Simulation summary

According to EV93, ZnTa₂O₆ (C2/m) (remark: doubtful) has a harmonic mean of the directional hole effective masses of 1.940 m₀.
At the r²SCAN+U level, Cr₂TiO₅ (C2/c) shows a m_e* along c of 1.4 m₀ and a b-axis electron effective mass of 3.3 m₀.
At the r2SCAN level, ordered Rb₀.₅K₀.₅O₂ (C2/m) shows a total magnetic moment per atom of 0.33 Bohr magnetons per atom.
According to r2SCAN, Sr₂RhGa₆ (P3̄m1) has a ρλ product along the least favorable axis of 19.4 ×10⁻¹⁶ Ω m².
At the PBE0 level, NaCl (r2SCAN-optimized structure) shows a calculated direct gap E_g^dir of 7.28 eV. As measured, NaCl (Fm-3m) has a band gap of 8.5 eV.
According to r2SCAN, Sc2Pd3Si4 (Cmce) has a number of 3d electrons per scandium atom in filled states of 2.0, an E_F-referenced center of mass of the occupied Sc 3d partial DOS of -2.19 eV, a number of 4d electrons per palladium atom in filled states of 9.2, an E_F-referenced center of mass of the occupied Pd 4d partial DOS of -4.53 eV, a number of 3p electrons per silicon atom in filled states of 2.9 and an E_F-referenced center of mass of the occupied Si 3p partial DOS of -3.96 eV.
According to r²SCAN+rVV10, amorphous Hf–Ta–Zr–O (20.8 at.% Hf, 8 at.% Ta, 3.2 at.% Zr and 68 at.% O) (remark: a learned potential made the glass; this method failed its lab check; its conductivities tend to be low) has an Allen–Feldman thermal conductivity κ_AF at T = 100 K of 0.402 W/(m K), an Allen–Feldman thermal conductivity κ_AF at T = 150 K of 0.554 W/(m K), an Allen–Feldman thermal conductivity κ_AF at T = 200 K of 0.671 W/(m K), an Allen–Feldman thermal conductivity κ_AF at T = 250 K of 0.758 W/(m K), an Allen–Feldman thermal conductivity κ_AF at T = 400 K of 0.902 W/(m K) and an Allen–Feldman thermal conductivity κ_AF at T = 500 K of 0.948 W/(m K).
According to r2SCAN, Ce4ThN5H4 (I-4) has a magnetisation μ_0M of 0.057 T.
At the rigid-ion Morse (force field) level, orthorhombic CaGeO₃ perovskite(001) (5.3 Å thick film) (remark: doubtful) shows a surface energy σ of 1.65 J m⁻².
According to r2SCAN, a vacancy of Y next to interstitial H in cubic Y2O3 (Ia-3) has a (2−/4−) level relative to the valence band maximum of 4.12 eV.
At the r²SCAN+rVV10 level, a Sr(111) coating on C-ended MoC(0001) shows an interfacial work of separation of 3.32 J m⁻², a work of adhesion W_ad (at most 2γ_metal) of 0.86 J m⁻², a contact angle of 0 ° and an interfacial spacing d of 1.77 Å.
According to r2SCAN, Mg₈PdGa₂ (C2/m) has an E_form of -0.22 eV per atom.
According to r2SCAN, KNpGeO₅ (C2/c) has an E_form of -2.54 eV per atom.
At the HSE06 level, β-Zn₂V₂O₇ (C2/m) shows an average volume per atom of 12.6 A^3/atom. As measured, it has a volume of 12.71 Å³/atom (diffraction).
At the r2SCAN level, KBeTiS₃ (Cmcm) shows a Drude plasma energy ħΩ_p of 0.31 eV, an rms Fermi velocity ⟨v_F²⟩^(1/2) of 1.00 ×10⁵ m/s, a ρλ of 600 ×10⁻¹⁶ Ω m², a lowest free-carrier plasma energy of 0.08 eV, a Drude plasma energy (maximum over directions) of 0.47 eV and a best-axis ρλ of 283 ×10⁻¹⁶ Ω m².
At the r2SCAN level, EuAcMg2 (P4/mmm) shows a V_zz(Eu) of 0.61 ×10²¹ V/m², an asymmetry parameter of the electric field gradient at Eu of 0.00, an abs(C_Q) for Eu of 13.4 MHz, a highest pure quadrupole resonance frequency of europium of 4.03 MHz, a V_zz(Ac) of -0.91 ×10²¹ V/m² and an asymmetry parameter of the electric field gradient at Ac of 0.00.